Heat capacity at 300 K, by material and method

gamma-CsPbCl3. Calculations give 127.5 J/(K mol CsPbCl3) with r2SCAN+rVV10, quasi-harmonic to first order, at constant pressure, with the electrons' part, if any. Measurements give 121.4 J/(mol K) (heat capacity, 298 K, pulse transient).

Cr2AlC MAX phase (P63/mmc). Calculations give 80 J/(K mol Cr2AlC) with r2SCAN, quasi-harmonic to first order, at constant pressure, with the electrons' part, if any, 77.6 J/(K mol Cr2AlC) with a learned potential, quasi-harmonic to first order, at constant pressure, on a structure that the potential relaxed and DFT didn't, 78.8 J/(K mol Cr2AlC) with PBEsol, quasi-harmonic to first order, at constant pressure, with the electrons' part, if any and 80 J/(K mol Cr2AlC) with r2SCAN. Experiment gives 84 J/(mol K) (heat capacity, ceramic, 298 K).

InBr (Cmcm). Calculations give 53.28 J/(K mol InBr) with PBEsol and 53.7 J/(K mol InBr) with PET-OMAD-S (machine-learned potential). In the lab it is 51 J/(mol K) (heat capacity, 298 K).

spinel Mg2SiO4. Calculations give 116.2 J/(K mol Mg2SiO4) with r2SCAN, quasi-harmonic to first order, at constant pressure, with the electrons' part, if any. Experiment gives 113 J/(mol K) (heat capacity, ringwoodite, 300 K) and 114.7 J/(mol K) (heat capacity, 301 K, thermal relaxation calorimetry).